DFT results

orthorhombic Ru$_4$Si$_3$ in No. 62, at T = 600 K / r²SCAN (remark: metallic, and in good metals electrons carry most of the heat; the lattice part leaves out scattering by electrons, so may be too high) / κ$_{lat}$ 2.0 W/m-K / k$_L$ (no isotope scattering) 2.0 W/m-K / lattice thermal conductivity including grain-boundary scattering (100 nm grains) 1.8 W/m-K / thermal diffusivity due to phonons 0.63 mm²/s / constant-volume volumetric heat capacity ρc_v 3.16 MJ/(m³ K) / heat-capacity-weighted anharmonic phonon linewidth as a percentage of frequency 5.3
orthorhombic ZnCO$_3$ (zinc(II) carbonate) in No. 62, at T = 300 K / r²SCAN / κ$_L$ along a 3.3 W/m-K / lattice contribution to the b-axis thermal conductivity 3.1 W/m-K / lattice thermal conductivity κ$_l$ in the c direction 3.2 W/m-K; vs experiment: ZnCO3 (R-3c): thermal conductivity 3.47 W/(m K) (polycrystal, 308 K, Birch-type apparatus on machined disks)
TbTaO4 in P2/c, at 300 K / r²SCAN / κ$_L$ along a 8.1 W/m-K / lattice contribution to the b-axis thermal conductivity 5.3 W/m-K / lattice thermal conductivity κ$_l$ in the c direction 8.2 W/m-K
tetragonal Ba$_2$HBr$_2$F in No. 115, at T = 300 K / r²SCAN+rVV10 / κ$_{lat}$ 3.3 W/m-K / k$_L$ (no isotope scattering) 3.3 W/m-K / lattice thermal conductivity including grain-boundary scattering (100 nm grains) 2.6 W/m-K / thermal diffusivity due to phonons 2.3 mm²/s / constant-volume volumetric heat capacity ρc_v 1.43 MJ/(m³ K) / heat-capacity-weighted anharmonic phonon linewidth as a percentage of frequency 1.8